{"formula": "AgMn4O8", "sg": "C2/m", "xc": "r2SCAN+U", "computed band gap [eV]": 0.00}
{"formula": "rhombohedral Ba2Nb15O32", "sg": "R-3", "xc": "HSE", "computed band gap [eV]": 0.11}
{"formula": "monoclinic KSi2P3", "sg": "C2/c", "xc": "vdW-DF3-opt2", "computed band gap [eV]": 1.01}
{"formula": "GaSe1−xSx (x = 0.25)", "sg": "P63/mmc", "case": "random alloy", "xc": "HSE", "computed band gap [eV]": 2.06}
{"formula": "trigonal Cs3RbCo2Cl8", "sg": "P-3m1", "xc": "r2SCAN+U+rVV10", "computed band gap [eV]": 3.62}
{"formula": "ZrPdPtSi2", "sg": "I-4m2", "xc": "GGA-PBEsol", "computed band gap [eV]": 0.00}
{"formula": "orthorhombic TaNb2Mn", "sg": "Immm", "xc": "HISS", "computed band gap [eV]": 0.00}
{"formula": "monoclinic KYbSiS4", "sg": "P21", "case": "r2SCAN-optimized structure", "xc": "LC-ωPBE", "computed band gap [eV]": 6.11, "measured": "KYbSiS4 (monoclinic): band gap 2.34 eV (single crystal)"}
{"formula": "Sc4Mn2Fe2Si3Ge", "sg": "Pm", "xc": "HSE12", "computed band gap [eV]": 0.00}
{"formula": "tetragonal AuGaS2", "sg": "I-42d", "case": "keeping the AgGaS2 lattice", "xc": "rSCAN", "computed band gap [eV]": 0.34}
{"formula": "monoclinic HgGa2Se2Te2", "sg": "C2", "xc": "evGW0@r2SCAN", "computed band gap [eV]": 1.69}
{"formula": "tetragonal Ca2NF", "sg": "I41/amd", "xc": "HSE", "computed band gap [eV]": 2.82}
{"formula": "tetragonal Ce2Fe2O5S2", "sg": "I4/mmm", "xc": "HSE", "computed band gap [eV]": 1.27}
{"formula": "CsRbSiOSeS", "sg": "C2/m", "xc": "HSE", "computed band gap [eV]": 4.11}
{"formula": "MgPb2SnSe2S2", "sg": "P21/m", "case": "2 + 2 superlattice", "xc": "DFT-LDA", "computed band gap [eV]": 0.45}
{"formula": "NbCuP2", "sg": "Pnma", "xc": "HSE", "computed band gap [eV]": 0.00}
{"formula": "SrLaFeMoO6", "sg": "P21/c", "xc": "r²SCAN", "computed band gap [eV]": 0.00}
{"formula": "trigonal CdZn7O8", "sg": "P3m1", "xc": "HSE", "computed band gap [eV]": 2.22}
{"formula": "SnI2", "sg": "P-3m1", "xc": "HSE", "computed band gap [eV]": 2.33, "measured": "SnI2 (C2/m): band gap 2.4 eV"}
{"formula": "triclinic Sr4PtAu", "sg": "P-1", "xc": "HSE", "computed band gap [eV]": 0.00}
{"formula": "tetragonal YNi2Si2", "sg": "P4/nmm", "xc": "HSE", "computed band gap [eV]": 0.00}
{"formula": "triclinic MgGaAlSe3Te", "sg": "P1", "xc": "DFT-LDA", "computed band gap [eV]": 1.85}
{"formula": "trigonal AgLi2LaP2", "sg": "P-3m1", "case": "[0001] axis strained uniaxially by -3%", "xc": "evGW0@r2SCAN", "computed band gap [eV]": 0.72}
{"formula": "hexagonal Ta2HfB6", "sg": "P6/mmm", "case": "keeping the Ta2NbB6 lattice", "xc": "WC", "computed band gap [eV]": 0.00}
{"formula": "orthorhombic Ga3AlP2Sb2", "sg": "Cmm2", "case": "[001] axis strained uniaxially by +1.5%", "xc": "GW (G0W0@HSE06)", "computed band gap [eV]": 1.07}
{"formula": "tetragonal TaW5Rh2", "sg": "P-4m2", "xc": "HSE03+SOC", "computed band gap [eV]": 0.00}
{"formula": "Ag3MoBr2Cl6", "sg": "C2/m", "xc": "HSE", "computed band gap [eV]": 0.06}
{"formula": "monoclinic CdSb2O4", "sg": "C2/m", "xc": "HSE", "computed band gap [eV]": 3.37}
{"formula": "tetragonal TiTaGe2As2", "sg": "P4mm", "xc": "HSE", "computed band gap [eV]": 0.00}
{"formula": "triclinic C18H17Cl2NO5", "sg": "P1", "xc": "HSE", "computed band gap [eV]": 2.44}
{"formula": "rhombohedral Ag5IO6", "sg": "R-3c", "case": "r2SCAN-optimized structure", "xc": "G0W0@r2SCAN, plus r2SCAN's shift by spin-orbit coupling", "computed band gap [eV]": 1.12, "measured": "band gap 1.4 eV (optical)"}
{"formula": "triclinic MgNi3O7", "sg": "P-1", "xc": "r²SCAN", "computed band gap [eV]": 1.25}